When a Cd3STe2(010) slab (#44) (film thickness 13.3 Å) is calculated with mTASK, the surface ionization energy is 5.6 eV.

When a cubic antiperovskite Ca3OSn(110) slab (terminated by a half-occupied layer of Ca, with CaSnO beneath, from the bulk band edges) is calculated with DFT-r2SCAN (remark: The ionisation energy lies outside the usual range, so it may be wrong), the surface ionization energy is 1.8 eV.

When the (001) surface of SnO2 (Pnma) (5.6 Å film) is calculated with HISS, the surface ionization energy is 9.7 eV. Experiment gives SnO2 (rutile, P42/mnm) a surface ionisation energy of 8.5 eV.

We ran DFT-HSE06 on a C2O6Ti(001) slab (#14) (terminated by a half-occupied layer of O, with Ti beneath, from the bulk band edges) and found that its surface ionization energy is 9.9 eV.